Reported measurements

- Mn2P (Fe2P type, P-62m, 9 atoms per cell): unit cell volume (experimental) 110.8 Å³, or 12.31 Å³ per atom
- Mg2Th (C15, Fd-3m, 24 atoms per cell, form stable at and above 800 C): unit cell volume (experimental) 629.4 Å³, or 26.23 Å³ per atom
- Ge (Fd-3m, 8 atoms per cell, single crystal, p-type, net acceptors 3e16 cm-3): unit cell volume (experimental) 181.1 Å³, or 22.64 Å³ per atom
- C24H24F6PS16 (P-1, Z = 1, 298 K, diffraction): unit cell volume (experimental) 906.4 Å³, or 12.77 Å³ per atom